| Crystal | Space group | Functional | Remark | Bulk-to-shear modulus ratio | Longitudinal sound velocity [km s⁻¹] | Transverse speed of sound [km s⁻¹] | Average speed of sound [km s⁻¹] | Debye temperature [K] | Amorphous limit of the lattice thermal conductivity [W/m-K] | experiment |
|---|---|---|---|---|---|---|---|---|---|---|
| InScSeS | R3m, no. 160 | r²SCAN | - | 1.57 | 3.55 | 2.08 | 2.31 | 237 | 0.51 | - |
| Sm3GaC | Pm-3m | r²SCAN | metallic, and in good metals electrons carry most of the heat | 1.31 | 4.55 | 2.80 | 3.09 | 316 | 0.67 | - |
| C5H11CoNO7S | P2_1, no. 4 | r²SCAN+rVV10 | - | 2.42 | 4.53 | 2.34 | 2.62 | 376 | 1.2 | - |
| CdAg2GeTeSe3 | Cm, no. 8 | r²SCAN+rVV10 | - | 3.60 | 3.32 | 1.49 | 1.69 | 167 | 0.39 | - |
| C11H13N2O5PZn | P2_1, no. 4 | r²SCAN+rVV10 | - | 2.48 | 3.97 | 2.03 | 2.28 | 319 | 0.99 | - |
| Nb6CoAl2 | P-62m | r²SCAN | metallic, and in good metals electrons carry most of the heat | 2.30 | 6.17 | 3.24 | 3.62 | 420 | 1.1 | - |
| MgBa3Ge2O8 | P-3, no. 147 | r²SCAN | - | 1.77 | 5.34 | 3.03 | 3.37 | 407 | 1.0 | - |
| Cr2Tm2C3 | C2/m, no. 12 | r²SCAN | metallic, and in good metals electrons carry most of the heat | 1.92 | 5.62 | 3.12 | 3.47 | 440 | 1.2 | - |
| CoMo5Nb6 | Immm, no. 71 | r²SCAN | metallic, and in good metals electrons carry most of the heat | 2.52 | 5.96 | 3.04 | 3.40 | 399 | 1.0 | - |
| In6Sr2BaO12 | P-6, no. 174 | r²SCAN | - | 2.21 | 5.75 | 3.06 | 3.42 | 426 | 1.2 | - |
| CrCuSe2 | R3m, no. 160 | r²SCAN | - | 2.27 | 4.72 | 2.49 | 2.78 | 310 | 0.76 | Debye temperature = 198 K (polycrystal, from elastic constants, from pulse-echo speeds of sound at room temperature) |
| Al2Ti2Hf | P4/mbm, no. 127 | r²SCAN | metallic, and in good metals electrons carry most of the heat | 1.33 | 6.08 | 3.72 | 4.11 | 469 | 1.1 | - |